Calculated properties

compound & symmetry & system & functional & remark & calculated Eg (direct) [eV] & experimental value \\
\hline
BeCd5Te6 & P3m1 & - & PBEsol & - & 0.873 & - \\
triclinic C4H9NO2Se & P-1, No. 2 & - & evGW@r²SCAN & - & 7.744 & - \\
tetragonal ordered Sc0.6Ga0.4N & I-4m2, No. 119 & biaxially strained by -2.4% in the (001) plane & HSE06 & - & 2.989 & - \\
tetragonal ordered Mg0.5Cd0.25Zn0.25Te & I-4, No. 82 & - & PBEsol & - & 1.623 & - \\
tetragonal ordered Zr0.5Ti0.5O2 & P-421m, No. 113 & +1% [001] uniaxial strain & evGW0@r²SCAN & - & 4.407 & unstrained Zr0.5Ti0.5O2 (alloy, Pbcn): band gap 3.65 eV (diffuse reflectance at room temperature) \\
rhombohedral Be2Zn5S7 & R3m, No. 160 & - & evGW0@r²SCAN & - & 4.128 & - \\
trigonal InAl2P2As & P3m1, No. 156 & biaxially strained by +4.5% in the (10-10) plane & mBJ & - & 0.997 & - \\
SnSi2 & P2/m & - & TASK & - & 0.487 & - \\
cubic Ba2UCdO6 & Fm-3m, No. 225 & - & HSE06 & - & 3.753 & - \\
monoclinic LaAg2BiS4 & P2/m, No. 10 & - & r2SCAN & - & 1.234 & - \\
Hg2InAlI4 & P1 & - & AM05 & - & 1.825 & - \\
monoclinic Ga3TeSeS & Cm, No. 8 & two-dimensional structure, 1L & HSE06+D3 & - & 2.334 & - \\
rhombohedral NaS & R3m, No. 160 & - & GW (G0W0 from HSE06) & - & 3.591 & - \\
trigonal TiSn2SSe5 & P3m1, No. 156 & lattice fixed to that of HfSn2SSe5 & HSE06 & - & 1.228 & - \\
tetragonal ordered Ga0.5Al0.5N & P-4m2, No. 115 & - & QSGW & doubtful: the differences between the cells may be largely numerical noise or rounding & 5.037 & - \\
orthorhombic C2Cl6Br5SeTa & Cmc21, No. 36 & - & DSH & doubtful: the k-mesh, or the interpolation on it, may be too coarse & 4.843 & - \\